Laboratory data

[measured] SrO2 (C11 type, I4/mmm, Z = 2): unit cell volume = 83.14 Å³, or 13.86 Å³ per atom
[measured] C7H10N2O2 (P-1, 42 atoms per cell, diffraction): unit cell volume = 381.2 Å³, or 9.08 Å³ per atom
[measured] AgH2C3N2 (P21/c, 32 atoms per cell, 298 K, diffraction): unit cell volume = 370.1 Å³, or 11.56 Å³ per atom
[measured] Pu5Ru3 (W5Si3 type, I4/mcm, 32 atoms per cell, single crystal, X-ray diffraction): unit cell volume = 660.3 Å³, or 20.63 Å³ per atom